DFT results

When Sr2CaP4 (Fdd2) is calculated with r²SCAN, the powder d is 14.3 pm/V, the largest d with pump and harmonic polarised alike is 22.1 pm/V and the Miller ratio is 0.033 pm/V. When Ba4Sr6PdAu (Pmmm) is calculated with MACE-MPA-0 (machine-learned potential), the volume is 50.8 Å³/atom. When osmium ditelluride (Pnnm) is calculated with r2SCAN+SOC (remark: The undoped crystal's own electrons and holes change the coefficient by 10 μV/K or more up to 10¹⁹ per cm³ at 900 K, and the second set's often at heavier doping and lower temperature too. Those values hang on the gap, and on giving electrons and holes the same relaxation time. r2SCAN usually makes a gap too narrow. HSE06 gives these bands a gap of 1.07 eV), the undoped Seebeck coefficient (600 K) is -98 μV/K and the undoped Seebeck coefficient (900 K) is -93 μV/K. We ran SevenNet-l3i5 (machine-learned potential) on Li2TaO3 (C2/m) (chemically ordered, Imm2) and found that its volume is 9.4 Å³/atom. When NiRhP (P4/nmm) is calculated with r²SCAN, the unscreened plasma energy of free electrons is 3.19 eV, the sunlight absorbed by an opaque piece is 49 %, the daylight through a 10 nm film is 21 % and the mean interband ε2 from 800 to 2500 nm is 20. We ran r²SCAN on CaAg5In7 (Imm2) and found that its interband ε2 (3 eV) is 9.8 and its interband ε2 (5 eV) is 2.8. When Ba2AlSbO6 (Fm-3m) is calculated with r²SCAN, the electron Frohlich coupling is 1.34, the electron polaron binding is 99 meV, the electron polaron mass is 0.36 m_e, the hole Frohlich coupling is 3.23, the hole polaron binding is 244 meV and the hole polaron mass is 3.6 m_e. When Hf6GaBi2 (P-62m) is calculated with r²SCAN, the resistivity at 300 K (a) is 130 μΩ cm and the resistivity at 300 K (c) is 27 μΩ cm. When Sr8Bi5Cl (I-4) is calculated with r2SCAN+rVV10 shifted to the HSE06 gap, the refractive index at 589 nm (across c) is 4.03 and the refractive index at 589 nm (along c) is 4.19. When the (100) surface of triclinic La2W2O9 (outermost layer O, subsurface La) is calculated with r²SCAN, the outer atoms move out from slab middle (O) is -0.03 Å. When the Mg_In defect in β-indium(II) selenide is calculated with the study of a defect (r2SCAN+rVV10, along one configuration coordinate), the width of the defect's emission band at half its height, at 300 K is 0.33 eV and the defect's Huang-Rhys factor is 15.5. We ran r2SCAN+D3(BJ) on C3IN (P21/m) and found that its volume is 21.1 Å³/atom. As measured, unstrained Si (Fd-3m) has an electron mass of 0.26 mₑ (a conductivity mass). When hexagonal diamond elemental silicon (P63/mmc) (+0.75% shear deformation between [0001] and [1-100]) is calculated with HSE (remark: doubtful), the electron effective mass is 0.27 m_e. When LiSrCuO2 (P2/c) is calculated with r2SCAN shifted to the HSE06 gap, the onset of direct absorption at 1 per μm is 3.82 eV, the theoretical onset above band gap is 0.37 eV, the onset of direct absorption at 10 per μm is 4.17 eV, the direct absorption at 589 nm is 0.00 per μm and the efficiency of an ideal solar cell 0.5 μm thick by direct absorption is 0.2 %. We ran AM05 on In4Sn3Pb (C222) and found that its theoretical band gap is 0.00 eV. We ran r²SCAN on YIrAl (Pnma) and found that its shear modulus is 40.7 GPa, its Young's modulus is 111 GPa, its Poisson ratio is 0.36, its density is 8.93 g/cm³, its hydrostatic bulk modulus is 129 GPa and its universal anisotropy index is 0.74.